Simulation summary

* IrMo5Te8 (P1), no spin: r2SCAN+rVV10 density 7.92 g/cm³, cohesive energy 4.43 eV/atom, states at Fermi level 0.472 per eV per atom
* Ti2Cr4Ge3C3 (C2/c, #15): r²SCAN net magnetic moment 0.00 μB/atom
* Y2(CN2)3 (R-3c, #167), free holes: r2SCAN + spin-orbit coupling highest power factor over relaxation time (300 K) 30 ×10¹⁰ W/(m K² s), highest power factor over relaxation time (600 K) 36 ×10¹⁰ W/(m K² s), highest power factor over relaxation time (900 K) 35 ×10¹⁰ W/(m K² s)
* MgZn2N2 (P-3m1, #164), Mg-site vacancy, host decomposition products as atomic reservoirs: r2SCAN with HSE06 band edges (remark: further charges may be stable) formation energy with Fermi level at valence band top (charge +2) 2.43 eV, formation energy with Fermi level at valence band top (charge 0) 2.37 eV, formation energy with Fermi level at valence band top (charge -1) 2.39 eV, formation energy with Fermi level at valence band top (charge -2) 2.44 eV
* Zr3TiC2Sb2 (P3m1, #156): r²SCAN formation energy -0.85 eV/atom
* Rb2Li2PaS4 (C2/m, #12): r2SCAN+rVV10 quadrupole coupling size (Li) 0.047 MHz, highest NQR line (Li) 0.026 MHz
* Sc2Ir6P (Fm-3m, #225): r²SCAN interband ε2 (0.5 eV) 77, interband ε2 (0.75 eV) 24, interband ε2 (1 eV) 18, interband ε2 (1.25 eV) 24, interband ε2 (1.5 eV) 26, interband ε2 (2 eV) 34
* tetragonal BaNb7O9(001)/cubic ScPdSb(100) interface: r2SCAN+rVV10 with HSE06 band edges (remark: this method failed a lab check: a barrier's change between two metals on one substrate) electron barrier 0.36 eV, hole barrier 0.04 eV
* NbRuIrPt (Pmmm): r²SCAN colour CIELAB (L*) 84, colour CIELAB (a*) 0.00, colour CIELAB (b*) -1, colour CIELAB (C*) 1
* Ti2Ni2SnSb (I-42d, #122), 300 K: r²SCAN (remark: metallic, and in good metals electrons carry most of the heat; the lattice part leaves out scattering by electrons, so may be too high) lattice thermal conductivity within one 100 nm grain (a) 7.1 W/(m K), lattice thermal conductivity within one 100 nm grain (b) 7.1 W/(m K), lattice thermal conductivity within one 100 nm grain (c) 6.8 W/(m K)
* Cs2KBi2Br9 (P-3m1): r2SCAN+rVV10 shifted to the HSE06 gap refractive index at 589 nm (across c) 2.19, refractive index at 589 nm (along c) 2.20
* Sr3Ga2O6 (Cmc21, #36), (100)-oriented surface: r²SCAN surface energy 0.81 J/m2
* amorphous La50Pb50 oxide: r2SCAN+rVV10 (remark: a learned potential made the glass; the cells have voids; this method failed its lab check; its conductivities tend to be low) Allen-Feldman thermal conductivity (600 K) 0.505 W/(m K)
* LaPtAlGe2 (I4mm, #107): r²SCAN resistivity times mean free path along worst axis 21.6 ×10⁻¹⁶ Ω m²
* Al2AsP (I-42d, #122), 300 K: r²SCAN frequency below which heat is carried (50%) 64 cm-1, frequency below which heat is carried (90%) 145 cm-1
* Ag2CdZn3Ga2S8 (P1, #1), Li incorporated on the Zn sublattice, Wyckoff position 1a at (0.49, 0.83, 0.76), chemical potentials most favourable to the defect: r2SCAN with HSE06 band edges formation energy with Fermi level in mid gap -0.05 eV
* Ni8Al2Sb (C2/m, #12): r²SCAN plasma frequency 4.15 eV, rms Fermi velocity 3.09 ×10⁵ m/s, resistivity times mean free path 9.67 ×10⁻¹⁶ Ω m², lowest plasma frequency 3.91 eV, highest plasma frequency 4.47 eV, resistivity times mean free path along best axis 8.61 ×10⁻¹⁶ Ω m²
* PbPuTiO6 (P-31c): r2SCAN shifted to the HSE06 gap refractive index at 589 nm (across c) 2.58, refractive index at 589 nm (along c) 2.24
* Sr3PbNiO6 (R-3c, #167), 300 K: r2SCAN+U lattice thermal conductivity 4.4 W/(m K), isotopically pure lattice thermal conductivity 4.4 W/(m K), lattice thermal conductivity in 100 nm grains 3.1 W/(m K), lattice thermal diffusivity 1.8 mm²/s, isochoric heat capacity 2.52 MJ/(m³ K), heat capacity weighted anharmonic linewidth percent of frequency 2.4
* BaCa2Zn3 (P4/mmm, #123): r²SCAN states at the Fermi level per eV per atom of its element (Ba 5d) 0.90, states at the Fermi level per eV per atom of its element (Ca 3d) 0.64, states at the Fermi level per eV per atom of its element (Zn 3d) 0.005
* CeAgSb2 (P4/nmm): r2SCAN+rVV10 net magnetic moment 0.00 μB/atom; vs measured: saturation moment per atom 0.1 μB (tetragonal ZrCuSi2 type, single crystal, 2 K, SQUID magnetometry)
* CrTiO4 (P2/c, #13): r2SCAN+U energy above hull 67 meV/atom, density 4.61 g/cm³
* Sc4Ru7Ge6 (Im-3m, #229), As incorporated on the Ge sublattice, 1 out of 12: r²SCAN substitution energy -0.70 eV
* In7GaO12 (C2/c, #15): r²SCAN net magnetic moment 0.00 μB/atom
* CdGaAsS (R3m, #160), free holes: HSE06 + spin-orbit coupling Seebeck coefficient at 300 K (doping 1e+18 per cm³) 360 μV/K, Seebeck coefficient at 300 K (doping 1e+19 per cm³) 184 μV/K, Seebeck coefficient at 300 K (doping 1e+20 per cm³) 91 μV/K, Seebeck coefficient at 300 K (doping 1e+21 per cm³) 32 μV/K
* CsRbCu2SSe (Amm2), 1 + 1 superlattice: r²SCAN (remark: doubtful) hole mass (harmonic mean over directions) 0.594 m_e
* Na3Np2SbTe6 (C2/m, #12): r2SCAN+rVV10 distance to the next valence band of its spin 0.05 eV
* Sc4IrPt2 (R-3m, #166): r²SCAN colour CIELAB (L*) 77, colour CIELAB (a*) -3, colour CIELAB (b*) 15, colour CIELAB (C*) 15
* Cu2CdGeTe3Se (Cm, #8), Zr incorporated on the Cu sublattice: the study of a defect (r2SCAN+rVV10, along one configuration coordinate) width of the defect's emission band at half its height, at 300 K 0.19 eV, defect's Huang-Rhys factor 8.7
* C14 Laves phase TiFe2 (P63/mmc), dilute Mn solute: r²SCAN (remark: it replaces Ti) heat of solution at saturation -0.20 eV, change of volume -0.9 Å³ per solute atom, solute moment 3.7 μB
* Ga2VBr8 (C2/m, #12): r2SCAN+U+rVV10 field gradient Vzz (Ga) -3.99 ×10²¹ V/m², field gradient's asymmetry (Ga) 0.56, quadrupole coupling size (Ga) 16.5 MHz, highest NQR line (Ga) 8.67 MHz, field gradient Vzz (V) 0.75 ×10²¹ V/m², field gradient's asymmetry (V) 0.00
* CaY2In9 (P4/mmm): r²SCAN bulk modulus 54 GPa